Föppl-structure Li2O2: theory against experiment

Band gap
- calculated, GW (G0W0 from r2SCAN): 5.83 eV
- calculated, HISS: 5.63 eV
- calculated, r2SCAN+D3(BJ)-ATM: 2.86 eV
- calculated, mBJ: 4.80 eV
- calculated, GGA-PBE: 2.04 eV
- calculated, GLLB-SC: 4.41 eV
- calculated, GW (G0W0 from HSE06): 6.72 eV
- calculated, GW (G0W0 from PBE): 5.31 eV
- calculated, HSE: 4.44 eV
- calculated, ωB97X: 10.08 eV
- calculated, QSGW: 7.44 eV
- calculated, r²SCAN: 2.83 eV
- calculated, r2SCAN+rVV10: 2.81 eV
- calculated, PBE+D4: 2.25 eV
- experiment: 3.0 eV (optical gap, powder, 295 K, UV/Vis diffuse reflectance)

Density
- calculated, HSE: 2.38 g/cm³
- calculated, r2SCAN+U+rVV10: 2.42 g/cm³
- calculated, optB86b-vdW: 2.35 g/cm³
- calculated, PBE0: 2.38 g/cm³
- calculated, rev-vdW-DF2: 2.34 g/cm³
- calculated, r2SCAN+rVV10: 2.42 g/cm³
- calculated, r2SCAN+U: 2.39 g/cm³
- calculated, GGA-PBE: 2.296 g/cm³
- calculated, r2SCANh: 2.41 g/cm³
- calculated, r²SCAN: 2.39 g/cm³
- calculated, HSEsol: 2.45 g/cm³
- calculated, GGA-PBEsol: 2.383 g/cm³
- experiment: 2.31 g/cm³

Lattice constant a
- calculated, r²SCAN: 3.105 Å
- calculated, GGA-PBEsol: 3.125 Å
- calculated, GGA-PBE: 3.159 Å
- calculated, HSE: 3.119 Å
- experiment: 3.164 Å (diffraction)
- experiment: 3.142 Å (experimental geometry quoted from Föppl)
- experiment: 3.183 Å (diffraction)

Heat capacity at 300 K
- calculated, PET-OMAD-S (machine-learned potential): 76.28 J/(K mol Li2O2)
- calculated, r²SCAN: 76.8 J/(K mol Li2O2)
- calculated, GGA-PBEsol: 76.12 J/(K mol Li2O2)
- experiment: 70.67 J/(mol K) (heat capacity, 298 K)
- experiment: 16.9 cal/(mol K) (heat capacity, hexagonal, 298 K)

Volume
- calculated, ωB97X: 8.216 Å³/atom
- calculated, PET-OMat-S+D3(BJ) (machine-learned potential): 7.828 Å³/atom
- calculated, r2SCANh: 7.89 Å³/atom
- calculated, PBE0: 7.99 Å³/atom
- calculated, HSE: 8 Å³/atom
- calculated, MS1: 7.938 Å³/atom
- calculated, GGA-PBE: 8.294 Å³/atom
- calculated, GGA-PBEsol: 7.992 Å³/atom
- calculated, PBEsol+D3(BJ): 7.946 Å³/atom
- calculated, MACE-MPA-0 (machine-learned potential): 8.683 Å³/atom
- calculated, revPBE+D3: 8.008 Å³/atom
- calculated, r²SCAN: 7.96 Å³/atom
- calculated, DFT-LDA: 7.694 Å³/atom
- calculated, BLYP+D3(BJ): 7.849 Å³/atom
- experiment: 8.47 Å³/atom (diffraction)
- experiment: 8.37 Å³/atom (diffraction)

Bulk modulus
- calculated, GGA-PBEsol: 77.15 GPa
- calculated, r²SCAN: 81 GPa
- calculated, r2SCAN+rVV10: 84 GPa
- calculated, PET-OMAD-S (machine-learned potential): 77.22 GPa
- calculated, GGA-PBE: 72 GPa
- calculated, PBEsol+D3(BJ): 84.59 GPa
- calculated, MACE-MPA-0 (machine-learned potential): 80.32 GPa
- calculated, r2SCAN+U+rVV10: 84 GPa
- experiment: 94.77 GPa (powder, synchrotron XRD in a diamond anvil cell to 57 GPa)

Lattice constant c
- calculated, GGA-PBEsol: 7.558 Å
- calculated, GGA-PBE: 7.679 Å
- calculated, HSE: 7.611 Å
- calculated, r²SCAN: 7.58 Å
- experiment: 7.724 Å (diffraction)